{"compound": "ZrCu2Zn", "space_group": "Fm-3m, #225", "method": "LDA", "density of states within about 0.2 eV of the Fermi energy [states/eV per atom]": 0.311, "mean magnitude of the group velocity on the Fermi surface [10⁵ m/s]": 5.682}
{"compound": "CuAg4Al8", "space_group": "I4mm", "method": "r2SCAN+rVV10", "degree of current spin polarization (negative when minority-spin dominated) [%]": 0.0, "RMS Fermi velocity v_F,rms [10⁵ m/s]": 9.25, "ħω_p (minimum over directions) [eV]": 4.44, "ρλ [10⁻¹⁶ Ω m²]": 11.1, "ρλ along the best axis [10⁻¹⁶ Ω m²]": 8.9, "ρ × λ (worst-case axis) [10⁻¹⁶ Ω m²]": 21.8}
{"compound": "LiAg", "space_group": "P-6m2, #187", "system": "same cell size and shape as LiPt", "method": "PBEsol", "c-axis resistivity due to electron-phonon scattering at 300 K [uOhm cm]": 7.202}
{"compound": "AgCd", "space_group": "Pnma, #62", "method": "PET-OMAD, quasi-harmonic to first order (on a structure that the potential relaxed and DFT didn't)", "direction-averaged linear CTE at 300 K (MLIP) [ppm/°C]": 6.0, "linear thermal expansion coefficient along the a axis at 300 K from a machine-learning potential [ppm/°C]": -17.1, "MLIP-predicted axial thermal expansion coefficient α_b at 300 K [ppm/°C]": 12.0, "α_c (300 K, MLIP) [ppm/°C]": 23.2, "lab value": "AgCd (cubic, Pm-3m): linear thermal expansion coefficient 20 10⁻⁶/K (298 K)"}
{"compound": "Cs2LiTlF6", "space_group": "Fm-3m, #225", "method": "PBEsol", "magnetization M [μB per atom]": 0.00}
{"compound": "CsBrClF", "space_group": "P4mm, #99", "method": "r2SCAN", "density ρ [g cm⁻³]": 3.44, "decomposition energy ΔE_d (compound minus competing phases) [meV per atom]": 13, "cohesive energy per atom [eV per atom]": 2.61}
{"compound": "ordered CuI0.25Cl0.75", "space_group": "P-43m, #215", "method": "GFN1-xTB (tight binding)", "hole effective mass (harmonic mean over directions) [m_0]": 1.944, "modulus of rigidity (Hill average) [GPa]": 14.11, "VRH Young's modulus [GPa]": 39.11, "frequency of the highest optical mode at Γ in the computed cell [1/cm]": 237.8, "excess enthalpy over a mechanical mixture of F-43m CuI and F-43m CuCl [meV per atom]": 10.08, "Poisson's ratio from the Hill-averaged bulk and shear moduli": 0.386}
{"compound": "K2SnSe3", "space_group": "Cmc21", "method": "r2SCAN+rVV10", "density ρ [g cm⁻³]": 3.67, "cohesive energy per atom [eV per atom]": 3.23, "lab value": "K2SnSe3 (triclinic, P-1): density 3.53 g/cm³ (single crystal, calculated from X-ray cell)"}
{"compound": "BiGaO3", "space_group": "Cm, #8", "method": "r2SCAN", "density ρ [g cm⁻³]": 8.30, "decomposition energy ΔE_d (compound minus competing phases) [meV per atom]": 27, "cohesive energy per atom [eV per atom]": 4.37}
{"compound": "fcc La", "space_group": "Fm-3m", "method": "PET-OMAD-S (machine-learned potential)", "volume per atom [Å3/atom]": 33.8, "lab value": "volume 37.03 Å³/atom (diffraction)"}
{"compound": "La2O2(SO4)", "space_group": "C2/c, #15", "method": "r2SCAN", "Fröhlich electron–LO-phonon coupling constant α for the conduction band": 4.50, "large-polaron binding energy E_p (electrons) [meV]": 266.4, "Fröhlich hole–LO-phonon coupling constant α": 7.46, "electronic dielectric constant used for the polaron calculation": 3.58, "zero-frequency permittivity ε(0) used in polaron modelling": 14.6, "⟨ħω_LO⟩ [meV]": 55}
{"compound": "Cs2CuSbCl6", "space_group": "Fm-3m, #225", "method": "HSE06", "computed band gap E_g [eV]": 1.85, "lab value": "Cs2CuSbCl6 (double perovskite, Fm-3m): optical gap 1.5 eV (film, 298 K, direct, UV-Vis Tauc plot)"}
{"compound": "GaSe", "space_group": "P-3m1", "method": "HSE06+D3", "formation enthalpy [eV per atom]": -0.67, "lab value": "GaSe (phase not stated): formation enthalpy -145 kJ/mol (single crystal, 298.15 K, combustion and synthesis calorimetry)"}
{"compound": "MgMn2Sb2", "space_group": "P42/nmc", "method": "r2SCAN+rVV10", "magnetization M [μB per atom]": 0.00}
{"compound": "rocksalt BaO", "space_group": "Fm-3m, #225", "method": "PBEsol", "hole effective mass (harmonic mean over directions) [m_0]": 0.962, "modulus of rigidity (Hill average) [GPa]": 37.63, "VRH Young's modulus [GPa]": 97.26, "c11 [GPa]": 136.0, "c12 [GPa]": 49.03, "lab value": "shear modulus 35.37 GPa (rock salt, 298 K, adiabatic, Hill average of single-crystal constants, ultrasonic pulse), C11 126 GPa, C12 50.03 GPa (rock salt, 298 K)"}
{"compound": "CuAlO2, doped with 10^17.5 cm⁻³ Mg, grown at 890 °C with anion share 1 and copper share 1", "method": "HSE06 defect energies with PBEsol corrections", "chemical potential excess over saturation [eV]": -0.414}
{"compound": "Cs2SrMgBi2", "space_group": "Pmc2_1, #26", "method": "r2SCAN+rVV10", "modulus of rigidity [GPa]": 14, "Young modulus [GPa]": 34}
{"compound": "Na2MoO4", "space_group": "Fd-3m, #227", "method": "PBE", "formation enthalpy [eV per atom]": -2.08, "lab value": "formation enthalpy -1466 kJ/mol (298 K)"}
{"compound": "orthorhombic perovskite CaMnO3", "system": "FM spin arrangement", "method": "r2SCAN", "unit-cell parameter a [Å]": 5.293, "unit-cell edge length b [Å]": 7.446, "lattice constant c [Å]": 5.256, "density ρ [g cm⁻³]": 4.586, "mean NN distance [Å]": 1.985, "lab value": "CaMnO3 (Pnma): a = 5.275, b = 7.457, c = 5.267 Å (X-ray powder diffraction, on the paper's own axes)"}
{"compound": "SnGeSSe", "space_group": "R3m, #160", "system": "+1.5% (0001) biaxial strain", "method": "PBEsol", "unit-cell parameter a [Å]": 4.039, "lattice constant c [Å]": 19.58, "density ρ [g cm⁻³]": 5.446, "mean NN distance [Å]": 2.749, "shortest Sn–neighbor distance in the first coordination shell [Å]": 2.771, "largest Sn–ligand distance in the first coordination shell [Å]": 3.063}
{"compound": "Zr3Fe", "space_group": "C2/m", "system": "double counting: fixed, kelvin: 600", "method": "PBEsol+DMFT at 600 K with a fixed double counting, paramagnetic", "DMFT bandgap E_g in the PM phase [eV]": 0.0, "mass renormalisation factor within DMFT": 1.1, "coefficient of the T-linear electronic heat capacity per formula unit in DMFT [mJ/(mol K²)]": 13.8, "long-lived local magnetic moment (DMFT) [μ_B]": 0.3, "equal-time local moment from DMFT [μ_B]": 1.80}
{"compound": "Cs6AuSbTe", "space_group": "P-6, #174", "method": "r2SCAN+rVV10", "volume per atom [Å3/atom]": 50.2}
{"compound": "LuYRuPt", "space_group": "F-43m, #216", "method": "r2SCAN", "magnetization M [μB per atom]": 0.00}
{"compound": "Li3OF", "space_group": "P6_3/mmc, #194", "method": "HSE06", "computed minimum direct band gap [eV]": 6.14}
{"compound": "AgBr2", "space_group": "C2/m, #12", "method": "HSEsol", "magnetization M [μB per atom]": 0.33}
{"compound": "HfZr6Sn3B8", "space_group": "P-6m2, #187", "method": "PBEsol", "volume per atom [Å3/atom]": 13.9}
{"compound": "TiSi2C3", "space_group": "P3m1, #156", "method": "PBEsol", "volume per atom [Å3/atom]": 11.2}
{"compound": "RuIrPtCu", "space_group": "P3m1, #156", "method": "r2SCAN", "lowest ω_opt(Γ) (< 0 if imaginary) [1/cm]": 56.11}
{"compound": "diamond (C)", "method": "GW (G0W0 from PBE)", "computed band gap E_g [eV]": 5.56, "lab value": "band gap 5.45 eV (diamond)"}
{"compound": "crystal of CuInSe2 grown at anion share 0.85, copper share 1 and a temperature of 850 °C, with zinc doping of 10^19 per cm³", "method": "r2SCAN", "acceptor energy level [eV]": 0.0386, "log₁₀ of the solubility C_sol in cm⁻³": 21.35, "chemical potential excess over saturation [eV]": -0.576}
{"compound": "CaAlSiH", "space_group": "P3m1, #156", "system": "-2% (0001) biaxial strain", "method": "GLLB-SC", "CBM effective mass [m_0]": 0.35}
{"compound": "PtNi4", "space_group": "C2/m", "method": "PBEsol", "magnetization M [μB per atom]": 0.58}